Calculations on intermetallic ZrTiMo14 (Cmmm, #65) with r²SCAN yield a worst-axis ρ0λ of 11.7 ×10⁻¹⁶ Ω m².
Calculations on Pm-3m HoMg(110) on R-3c IrF3(01-12) with r²SCAN+rVV10 with HSE06 band edges (remark: this method failed a lab check: a barrier's change between two metals on one substrate; 4f levels left out) yield an Ec − EF at the interface of 2.36 eV and an EF − Ev at the interface of 0.869 eV.
With r²SCAN+rVV10 and r²SCAN, we obtain for the iron tantalum sulfide FeTa2S6 (Cm, #8) a stiffness coefficient c11 of 187 GPa, a stiffness coefficient c12 of 65.3 GPa, a stiffness coefficient c13 of 12.2 GPa, a stiffness coefficient c22 of 187 GPa, a stiffness coefficient c23 of 10.9 GPa and a stiffness coefficient c33 of 44.2 GPa.
Calculations on intermetallic CaYPt2 (P4/mmm, #123) with r²SCAN yield an unscreened intraband plasma energy of 6.12 eV, a ħω of the lowest plasmon of 10.79 eV, a Q_LSP (−ε′/ε″) at 633 nm of 0.82, a solar-weighted absorptance of an optically thick sample of 36 %, a T_lum (film thickness 10 nm) of 38 % and a hyperbolic window width of 0.00 eV.
Calculations on the lithium gold selenide Li3AuSe2 (Ibam, #72) with r²SCAN yield an energy offset between the first and second valence bands of 0.24 eV.
Calculations on Ag(i) in Ge1 Mg2 N4 Sn1 (Pmn21, #31) with a hydrogen-like model (on r²SCAN's band mass) (remark: a hydrogen-like estimate) yield a depth of the donor charge transition level from the CBM of 0.03 eV.
Calculations on wurtzite lithium bromide (under an applied pressure of 1.5 GPa) with r²SCAN yield a CBM effective mass of 0.41 m0.
Calculations on intermetallic WNb2Al9 (Fmmm, #69) with PET-MAD-S 1.6 (machine-learned potential) yield a heat of formation of -0.40 eV/atom.
With r²SCAN, we obtain for F(O)-C(O) in monoclinic zirconia (remark: C_O–F_O(+7) may not be converged) a (7+/5+) defect level above the top of the valence band of 1.41 eV.
Calculations on Li(Sn) in alpha-tin selenide (at the defect's most favorable μ limit) with r²SCAN+rVV10 with HSE06 band edges yield an E_f(q = 0, EF = E_VBM) of 0.85 eV and an E_f(q = -1, EF = E_VBM) of 0.86 eV.
Calculations on intermetallic ZrIrCuSn (F-43m, #216) with HSE06 yield a calculated Eg^dir of 1.51 eV, a calculated energy gap including spin-orbit interaction of 0.78 eV and a calculated lowest direct bandgap including spin-orbit interaction of 1.50 eV.
With r²SCAN, we obtain for intermetallic SrRuRh2Ga4 (R-3m, #166) a Fermi-level DOS projected onto Sr 4d orbitals (per eV per Sr atom) of 0.21, a Fermi-level DOS projected onto Ru 4d orbitals (per eV per Ru atom) of 0.45, a Fermi-level DOS projected onto Rh 4d orbitals (per eV per Rh atom) of 0.28, a Fermi-level DOS projected onto Ga 4s orbitals (per eV per Ga atom) of 0.029 and a Fermi-level DOS projected onto Ga 4p orbitals (per eV per Ga atom) of 0.16.
Calculations on A-type samarium oxide with r²SCAN (remark: 4f levels left out) yield a first-order pressure coefficient of the electronic gap of 12.5 meV/GPa, a calculated change in band gap per unit volumetric strain of -1.73 eV, a calculated aV (lowest direct gap) of -0.15 eV and an incompressibility K of 138 GPa. Experiment gives Sm2O3 (C2/m) a bulk modulus of 125 GPa (polycrystal, fit of published Young's and shear moduli to zero porosity and 0 degC).
Calculations on intermetallic ErCr4Al8 (I4/mmm, #139) with r²SCAN yield a theoretical density of 4.69 g/cm^3, an energy relative to competing phases of 0 meV/atom and a DOS at EF of 0.29 per eV per atom.
With DD-r²SCANH, we obtain for CsNaPH (P3m1) (at 3 GPa) a calculated E_gap of 3.04 eV.
Calculations on Mg(i) in anatase titanium dioxide (at the defect's most favorable μ limit) with r²SCAN with HSE06 band edges (remark: further charges may be stable) yield an E_f(q = +2, EF = E_VBM) of -6.13 eV, an E_f(q = +1, EF = E_VBM) of -2.51 eV and an E_f(q = 0, EF = E_VBM) of 1.12 eV.
With r²SCAN+rVV10, we obtain for Cs2Y2PaSe6 (C2/m) an E above hull of 0.0 meV/atom, a cohesive energy (E_coh) of 4.97 eV/atom, a theoretical density of 4.97 g/cm^3 and a formation energy with SOC of -1.943 eV/atom.
Calculations on the europium platinum indium silicide EuPt2InSi (P4/nmm, #129) with r²SCAN yield a DOS(EF) of 0.73 per eV per atom.
With r²SCAN+U, we obtain for the sodium copper scandium chloride NaCuScCl6 (C2, #5) an average Bader charge of Na of 0.90 e, an average Bader charge of Cu of 1.05 e, an average Bader charge of Sc of 2.02 e and an average Bader charge of Cl of -0.66 e.
Calculations on the titanium tantalum gallium carbide Ti4Ta2Ga3C3 (C2/c, #15) with r²SCAN yield a heat of formation of -0.80 eV/atom.
Calculations on the strontium yttrium titanium oxide Sr4YTi3O12 (Im-3m, #229) with r²SCAN yield a calculated E_gap of 0.00 eV.
With r²SCAN, we obtain for intermetallic CaNiZn2 (Cmcm, #63) a real part of the dielectric constant at a wavelength of 633 nm of -8.7 and an Im(ε) at 633 nm of 13.
Calculations on neutral v(V) (site 4 of 4) in Mo1 S1 Se9 V4 (R3m, #160) (supercell of 45 atoms) with HSE12 yield a net spin magnetisation per cell of 7.001 Bohr magnetons and a highest spin moment of any atom of 1.447 Bohr magnetons.
With r²SCAN, we obtain for Ni2 S1 Se1 (I-42d, #122) a saturation magnetization of 0.094 T and a spin polarization at EF of -5 %.
With r²SCAN with HSE06 band edges, we obtain for Pb(Na) in B5 Na1 O9 Pb1 (P21/c, #14) (at the defect's most favorable μ limit) (remark: further charges may be stable) an E_f(q = +1, EF = E_VBM) of -2.59 eV, an E_f(q = 0, EF = E_VBM) of 1.95 eV and an E_f(q = -1, EF = E_VBM) of 7.02 eV.
With TASK, we obtain for C3 Si2 (C2/m, #12) a calculated E_gap of 1.27 eV.
With r²SCAN+rVV10, we obtain for the 2D heterostructure ZrNBr/In2Se3-oct a binding energy Eb of 12.7 meV/Å², a d_int of 3.54 Å and an interfacial dipole step ΔV of -0.0811 eV.
With HSE06, we obtain for Ge2 P4 Sr3 (P21/c, #14) a calculated Eg^dir of 1.55 eV.
Calculations on Al1 As3 O9 (Cc, #9) with r²SCAN yield a position of the strongest infrared absorption band of 850 cm^-1, an absolute infrared intensity of the most intense band of 1089 km/mol, a ΣI_IR of 8783 km/mol and an ωLO,max of 1040 cm^-1.
With r²SCAN, we obtain for V(In)-O(P) in indium phosphide (remark: O_P–v_In can rearrange into a lower defect) a (0/-) defect level above the top of the valence band of 0.21 eV and a (-/2-) defect level above the top of the valence band of 0.46 eV.
Calculations on Cd(Sc) (site 1 of 2) in magnesium scandium tin nitride MgSc2SnN4 (Pmm2, #25) (on 1 of 8 sublattice sites) with r²SCAN (remark: doubtful: the moment doesn't fit the electron count, so bands are partly filled on this k-mesh) yield a net spin magnetisation per cell of 0.701 Bohr magnetons and a highest spin moment of any atom of 0.162 Bohr magnetons.
With r²SCAN+rVV10, we obtain for KIn2UCl8 (P2/m) a minimum U–Cl interatomic distance of 2.51 Å, a minimum In–Cl interatomic distance of 2.78 Å and a minimum K–Cl interatomic distance of 3.10 Å.